Computed values

We ran PBE on TaNbB2 (Pmmn) and found that its mass per unit volume is 10.75 g/cm3, its E_hull (compound itself excluded from the hull) is -2 meV per atom, its cohesive energy is 7.72 eV per atom and its density of states at the Fermi energy is 0.23 per eV per atom.
We ran r2SCAN on CaB4O7 (Pmn21) and found that its magnetic moment is 0.00 μB/atom.
We ran PBE on cubic Mg2NiH6 (#225) and found that its cell volume per atom is 7.2 Å³ per atom.
We ran r²SCAN+U on triclinic Li2Co3F12 (#1) and found that its mass per unit volume is 3.79 g/cm3 and its E_hull (compound itself excluded from the hull) is 44 meV per atom.
When AgBiGe3Te5 (R3m) is calculated with r²SCAN+rVV10, the cell volume per atom is 27.7 Å³ per atom.
When rhombohedral PtGeO2 (#166) is calculated with TPSS, the density of states N(E) averaged over approximately E_F ± 0.2 eV is 0.458 states/eV per atom and the average Fermi velocity is 3.985 10⁵ m/s.
When TlInS2-III is calculated with LDA (VWN) (remark: doubtful: it includes the strain energy of another functional's geometry), the total energy with respect to the R-3m structure is -2.71 meV per atom.
We ran r2SCAN on monoclinic KScIr2O6 (#12) and found that its magnetic moment is 0.00 μB/atom.
We ran LDA on Ti2SnC MAX phase and found that its density of states N(E) averaged over approximately E_F ± 0.2 eV is 0.435 states/eV per atom.
We ran PBEsol on cubic CoCuAl2 (#225) and found that its density of states N(E) averaged over approximately E_F ± 0.2 eV is 0.511 states/eV per atom, its average Fermi velocity is 5.562 10⁵ m/s, its polycrystalline shear modulus in the Voigt-Reuss-Hill approximation is 70.56 GPa, its Young's modulus (Voigt–Reuss–Hill average) is 184.7 GPa, its elastic modulus C11 is 202.8 GPa and its elastic modulus C12 is 139.8 GPa.
We ran r2SCAN on hexagonal ZrBeB (#194) and found that its cell volume per atom is 11.7 Å³ per atom.
When monoclinic YSb3F12 (#8) is calculated with HSE06, the calculated smallest direct band-gap energy E_g,dir is 6.36 eV.
We ran r2SCAN on cubic Cu (#225) and found that its intrinsic resistivity at 300 K is 1.7 uOhm cm. Experimentally, it has a resistivity of 1.724 μΩ cm (293 K, drawn).
We ran r²SCAN+rVV10 on trigonal KBr3 (#152) and found that its calculated smallest direct band-gap energy E_g,dir is 2.58 eV.
When orthorhombic KWF6 (#44) is calculated with r²SCAN+U, the mass per unit volume is 4.07 g/cm3 and the E_hull (compound itself excluded from the hull) is 49 meV per atom.
When L11 PtCu (R-3m) (+3% uniaxial strain along [0001]) is calculated with SevenNet-0 (machine-learned potential), the lowest optical-branch frequency at the BZ center (negative for an imaginary mode) is 85.96 cm-1.
We ran r2SCAN on TiAl3-type TaPt3 and found that its phonon-limited resistivity at 300 K along the most conductive direction (r2SCAN) is 9.50 uOhm cm, its resistivity anisotropy ρ_max/ρ_min (r2SCAN) is 1.49, its electrical resistivity due to phonon scattering at 77 K, calculated with Ziman's formula and the r2SCAN functional is 2.18 uOhm cm, its temperature coefficient of resistivity (TCR) due to electron-phonon scattering at 300 K, calculated with r2SCAN is 0.352 % per K, its Drude relaxation time at 300 K is 18.9 fs and its ħω_p (r²SCAN) is 4.61 eV.
When triclinic ordered AgTe2I0.5Br0.5 (#1) is calculated with r²SCAN+rVV10, the mass per unit volume is 5.93 g/cm3, the E_hull (compound itself excluded from the hull) is 11 meV per atom and the cohesive energy is 2.59 eV per atom.
When a two-dimensional crystal of tetragonal MoOS (#129) (2 layers thick) is calculated with PBE+D3(BJ), the cleavage energy is 0.59 J/m^2.
When tetragonal ordered Cd0.75Hg0.25S (#115) is calculated with PBEsol, the electron effective mass m* is 0.07 m_e.
We ran PET-OMAD-S (machine-learned potential) on rhombohedral AlBNAs (#160) and found that its formation energy from the elements is -0.61 eV per atom.
When face-centered cubic Tc is calculated with r2SCAN, the cell volume per atom is 14.3 Å³ per atom. Measurements on Tc (P63/mmc) find a volume of 14.30 Å³/atom (diffraction).
We ran PBEsol on cubic RuSe2 (#205) (under 1.5 GPa pressure) and found that its Poisson's ratio (Hill) is 0.243, its isotropic aggregate V_P is 6.067 km s⁻¹, its transverse acoustic velocity v_T in polycrystalline form is 3.536 km s⁻¹ and its θ_D from the mean sound velocity is 453.0 K.
When monoclinic In2GeHfO7 (#8) is calculated with PBEsol (remark: doubtful: it includes the strain energy of another functional's geometry), the formation energy from the elements is -2.11 eV per atom.
We ran r2SCAN on orthorhombic Yb2(BO3)F (#38) and found that its mass per unit volume is 7.75 g/cm3, its E_hull (compound itself excluded from the hull) is 112 meV per atom, its cohesive energy is 5.96 eV per atom and its density of states at the Fermi energy is 0.40 per eV per atom.
When tetragonal YMo2Al4 (#139) is calculated with r2SCAN, the majority-minus-minority spin polarisation of the current is 0.0 %, the smallest principal plasma frequency is 3.32 eV, the largest principal plasma frequency is 3.62 eV, the ρ × λ is 18.2 10⁻¹⁶ Ω m², the ρ₀λ in the most favourable transport direction is 16.3 10⁻¹⁶ Ω m² and the product of bulk resistivity and mean free path along the least favourable axis is 23.8 10⁻¹⁶ Ω m².
We ran r²SCAN, of the electrons alone, at long wavelengths on orthorhombic PbLaO2Cl (#63) and found that its n is 2.135 and its birefringence is 0.091.
We ran r2SCAN on rhombohedral Th6Si5Te3 (#166) and found that its magnetic moment is 0.00 μB/atom.
We ran r²SCAN+U on perovskite TlCrO3 and found that its max. AM spin splitting is 0.12 eV, its average AM spin splitting is 0.022 eV and its stabilization energy of the best altermagnetic state over the best non-altermagnetic state is 3.6 meV per magnetic atom.
When orthorhombic NaSiH3 (#62) is calculated with r2SCAN, the bulk modulus B is 14 GPa.
We ran HSE06+D3 on hexagonal VO (#194) and found that its calculated smallest direct band-gap energy E_g,dir is 3.55 eV and its mass per unit volume is 5.89 g/cm3. When VO (Fm-3m) is measured, the density is 5.758 g/cm³.
When MgPdCuGe (F-43m) is calculated with r2SCAN, the cell volume per atom is 14.6 Å³ per atom.